compound & space group & case & functional & result & measured \\
\hline
monoclinic As$_2$SSiY$_4$ & #10 & - & r2SCAN & ε$_2$^inter(3 eV) 8.5; ε$_2$^inter(5 eV) 8.5 & - \\
orthorhombic GaMg$_2$Sr & #63 & - & r2SCAN & elastic stiffness C11 71.0 GPa; elastic stiffness C12 24.0 GPa; elastic stiffness C13 29.4 GPa; elastic stiffness C22 60.3 GPa; elastic stiffness C23 10.2 GPa; elastic stiffness C33 57.2 GPa & - \\
rhombohedral Be$_3$O$_5$Zn$_2$ & #160 & - & MACE-MPA-0+D3(BJ) (machine-learned potential) & lowest optical phonon frequency at Γ (imaginary shown as negative) 52.02 cm-1 & - \\
Dy3Ni2Ge3 & Cmcm & - & r2SCAN & density 9.09 g/cc; ΔE vs. competing phases -6 meV per atom; electronic density of states at the Fermi level N(E$_F$) 0.30 per eV per atom & - \\
orthorhombic Cd$_2$HgTe$_3$ & #36 & point defect Te$_{\mathrm{Hg}}$, in the growth that favours it most & r2SCAN+rVV10 with HSE06 band edges & formation energy with the Fermi level at midgap 1.30 eV & - \\
tetragonal La$_2$Sn$_3$ & #127 & - & r2SCAN & main component V$_{zz}$ of the EFG tensor at La 9.31 ×10²¹ V/m²; EFG asymmetry parameter η at the La site 0.55; modulus of the lanthanum nuclear quadrupole coupling e²Qq/h 46.4 MHz; highest nuclear quadrupole resonance frequency of lanthanum 9.63 MHz & - \\
rhombohedral SSeW & #160 & at 2 GPa & DD-RSH-CAM & calculated band-gap energy 1.3 eV & SSeW (R3m): optical gap 1.84 eV (film, 1 layer, photoluminescence band centre) \\
tetragonal CmIn & #123 & - & r2SCAN & calculated band-gap energy 0.0 eV & - \\